Q: What does DFT-HSE06 give for Al₂CuAuSe₄ [I4̄, #82] (+2.25% shear, axes [100] and [001])?
A: The lowest Γ-point phonon frequency excluding acoustic modes (imaginary reported as negative) is 24.61 1/cm.

Q: What does r²SCAN+rVV10 give for Pb₂Cs₂I₅Br [Amm2, #38]?
A: The occupied I 5p band center relative to the valence band maximum is -1.72 eV, the 4p-projected electron count per Br site in the occupied bands is 5.5 and the occupied Br 4p band center relative to the valence band maximum is -2.30 eV.

Task: estimate the DFT-r2SCAN result for Ga₈In₃ [Immm, #71].
Answer: average net Bader charge per In atom 0.32 e and average net Bader charge per Ga atom -0.12 e

Task: estimate the DFT-r2SCAN result for LaBaSi₂ [Cmcm, #63].
Answer: Fermi-level DOS projected onto Ba 5d orbitals (per eV per Ba atom) 0.26, Fermi-level DOS projected onto La 5d orbitals (per eV per La atom) 0.30, Fermi-level DOS projected onto La 4f orbitals (per eV per La atom) 0.038 and Fermi-level DOS projected onto Si 3p orbitals (per eV per Si atom) 0.082

Q: What does DFT-r2SCAN give for ZnAu₂Ni [P4/mmm, #123]?
A: The ΔHf is -0.12 eV atom⁻¹.

Q: What does DFT-r2SCAN give for PtMn₃ [P6₃/mmc, #194]?
A: The absolute value of the nuclear quadrupole coupling constant of manganese is 12.5 MHz and the maximum manganese nuclear quadrupole resonance (NQR) frequency is 3.51 MHz.

Task: estimate the DFT-r2SCAN result for Ga₂AgLa [Cmcm, #63].
Answer: average imaginary part of the interband relative permittivity (800–2500 nm) 36

Task: estimate the DFT-r2SCAN result for Pd12Au6Sb [R-3].
Answer: DOS at the Fermi level 0.58 per eV per atom

Q: What does DFT-HSE06 give for Y6Sc6ON11 [P1] (far pair)?
A: The theoretical largest eigenvalue gap in the neighborhood of the Fermi level is 1.065 eV and the theoretical energy gap between occupied and unoccupied states is 0.000 eV.

Q: What does DFT-HSE06 give for Zn₃MgSe₄ [I4̄2m, #121] (wavelength: 589)?
A: The index of refraction at λ = 589 nm (HSE06) is 2.44 and the HSE06 birefringence at 589 nm is 0.000.

Task: estimate the DFT-r2SCAN result for RhNi₂Ge [Fmmm, #69].
Answer: Rh-site Vzz -5.49 ×10²¹ V/m², EFG asymmetry parameter η at the Rh site 0.23, Ge-site Vzz -3.51 ×10²¹ V/m², EFG asymmetry parameter η at the Ge site 0.87, absolute value of the nuclear quadrupole coupling constant of germanium 16.7 MHz and maximum germanium nuclear quadrupole resonance (NQR) frequency 2.60 MHz

Q: What does DFT-r2SCAN give for GdAu2O4 [C2/c]?
A: The effective mass of electrons at an angle of 10° to the normal of the ab plane is 3.0 m_0, the electron effective mass in a direction tilted 10 degrees from the a axis is 4.3 m_0 and the electron mass parallel to the b-axis is 5.8 m_0.

Task: estimate the DFT-r2SCAN result for Cd₂Li₂RbF₇ [I4/mmm, #139].
Answer: ΔHf -2.73 eV atom⁻¹

Task: estimate the DFT-r2SCAN result for Au₃Mg₄Ge [P4/mmm, #123].
Answer: volume-normalised absorption cross-section of a small spherical particle in water over 400–700 nm 9.9 μm²/μm³ and volume-normalised absorption cross-section of a small spherical particle in water over 700–1350 nm 1.4 μm²/μm³

Task: estimate the DFT (LDA) result for W₂N [R3̄m, #166] (pressure: 8 GPa).
Answer: mean atomic volume 11.5 Å^3/atom

Task: estimate the DFT-PBEsol result for the (11-20) surface of IrRhZn4Si2 [P-6m2] (8.1 Å film).
Answer: mean density of states in a window of roughly ±0.2 eV centred on EF 0.307 states/eV per atom

Q: What does DFT-r2SCAN give for VIrO₅ [C2/c, #15]?
A: The maximum ρλ over the transport axes is 876 ×10⁻¹⁶ Ω m².

Task: estimate the DFT-PBEsol result for AuRb₂Cs₃SbP [R3m, #160].
Answer: mean atomic volume 38.2 Å^3/atom

Q: What does DFT-r2SCAN give for SnCu₂Rb₂Te₄ [Fmm2, #42]?
A: The bulk modulus B0 is 24 GPa.

Q: What does DFT-PBEsol give for Os₂Y [Fd3̄m, #227]?
A: The ΔHf is -0.23 eV atom⁻¹.
In experiments on Os2Y (P63/mmc), the formation enthalpy is -74.4 kJ/mol (powder, direct synthesis calorimetry at 1473 K).

Q: What does DFT-r2SCAN give for NbCrMnO₆ [P312, #149]?
A: The bulk modulus B0 is 256 GPa.

Task: estimate the DFT-r2SCAN result for Ag₅Mg₇Ca [Imm2, #44].
Answer: ħω_p 5.16 eV, root-mean-square Fermi velocity 7.27 ×10⁵ m/s, figure of merit ρ0λ 14.7 ×10⁻¹⁶ Ω m², lowest plasma frequency ωp 4.77 eV, max. plasma freq. 5.48 eV and resistivity–mean free path product along the best axis 13.2 ×10⁻¹⁶ Ω m²

Q: What does DFT-r2SCAN give for RbCs₁₃ [R3̄, #148]?
A: The cohesive energy per atom is 0.69 eV atom⁻¹ and the theoretical density is 1.76 g/cc.

Q: What does DFT-r2SCAN give for CuRh₃Sr₂Sb₄ [P4̄m2, #115]?
A: The DOS at the Fermi level is 0.49 per eV per atom.